crystal	theory	zero-point volume expansion [% of volume]	average atomic volume at 300 K [Å^3/atom]	theoretical density at a temperature of 300 K [g/cm³]	B_static [GPa]	volumetric elastic modulus at 0 K [GPa]	volumetric elastic modulus at 300 K [GPa]	observed
hexagonal TaB2	DFT-r2SCAN	0.76	9.22	12.16	314	306	302	volume = 8.93 Å³/atom (diffraction), density = 12.6 g/cm³ (AlB2 type, X-ray density), bulk modulus = 336.3 GPa (AlB2-type hexagonal, powder, equation of state from high-pressure X-ray diffraction)